First-principles data

Cs2CaMgI2Br4 [I4/mmm] by DFT (r2SCAN) -> ΔH$_f$ -2.0 eV/atom
rutile MgF$_2$ by r2SCAN+rVV10 -> ΔH$_f$ -3.9 eV/atom [experimental value: formation enthalpy -1102 kJ/mol (sellaite, 298 K)]
CaPd$_7$ [Fm$\bar{3}$m] by SevenNet-l3i5 (machine-learned potential) -> ΔH$_f$ -0.3 eV/atom
BaCdO$_2$ [Pnma] by DFT-PBEsol -> ΔH$_f$ -1.9 eV/atom
TlMgGaI$_2$Br$_4$ [C2] by AM05 (remark: doubtful: it includes the strain energy of another functional's geometry) -> ΔH$_f$ -0.9 eV/atom
MgW$_4$O$_{12}$ [P1] by r2SCAN+U -> ΔH$_f$ -2.2 eV/atom
Ba$_3$La$_2$Sb$_4$ [P6$_3$/mcm] by DFT (r2SCAN) -> ΔH$_f$ -1.1 eV/atom
Ti$_3$MoGa$_2$ [Cmmm] by DFT (r2SCAN) -> ΔH$_f$ -0.5 eV/atom
HfSiC$_2$ [P6$_3$mc] by DFT (LDA) (remark: doubtful: it includes the strain energy of another functional's geometry) -> ΔH$_f$ 0.0 eV/atom
WAlSe$_4$ [Cmmm] by DFT (LDA) (remark: doubtful: it includes the strain energy of another functional's geometry) -> ΔH$_f$ -0.3 eV/atom
Mn$_2$C [I4/mcm] by PET-OMat-S (machine-learned potential) -> ΔH$_f$ 0.1 eV/atom
MnCo$_3$Ni$_{12}$ [P4/mmm] by hybrid DFT (HSE06) (remark: doubtful: it includes the strain energy of another functional's geometry) -> ΔH$_f$ -0.1 eV/atom
TaNiCu [P$\bar{6}$m2] by DFT-PBEsol -> ΔH$_f$ -0.1 eV/atom
Fr$_2$Ag$_2$HfSe$_4$ [C222] by r2SCAN+rVV10 -> ΔH$_f$ -1.1 eV/atom
Cu$_2$SiS$_3$ [P2$_1$/c] by DFT (r2SCAN) -> ΔH$_f$ -0.5 eV/atom
Na$_3$ZnMn$_2$FeSc$_3$O$_{10}$ [Cm] by DFT (r2SCAN) -> ΔH$_f$ -2.5 eV/atom
KH$_3$Se$_2$O$_6$ [Pbcn] by BLYP -> ΔH$_f$ -1.0 eV/atom [experimental value: formation enthalpy -1329.1 kJ/mol (polycrystal, 298.15 K, solution calorimetry)]
Ca$_3$Ag$_6$Sn$_5$ [Immm] by r2SCAN+rVV10 -> ΔH$_f$ -0.4 eV/atom
V$_2$AsSe [P$\bar{6}$m2] by DFT (r2SCAN) -> ΔH$_f$ -0.8 eV/atom
Cu3Au-type Pt$_3$Sn by DFT (LDA) -> ΔH$_f$ -0.4 eV/atom [experimental value: formation enthalpy -200 kJ/mol (at 298 K, by direct calorimetry)]
Rb3Li2AuF9 [P-3m1] by DFT (r2SCAN) -> ΔH$_f$ -2.4 eV/atom
hexagonal P$_4$O$_{10}$ [R3c] by r2SCAN+rVV10 -> ΔH$_f$ -2.1 eV/atom [experimental value: formation enthalpy -2984 kJ/mol (hexagonal, 298 K)]
CaMgP [I4/mmm] by DFT (r2SCAN) -> ΔH$_f$ -1.0 eV/atom
Na2O [Pnma] by DFT-PBEsol -> ΔH$_f$ -1.2 eV/atom [experimental value: Na2O (anti-fluorite, Fm-3m): formation enthalpy -99.4 kcal/mol (298 K)]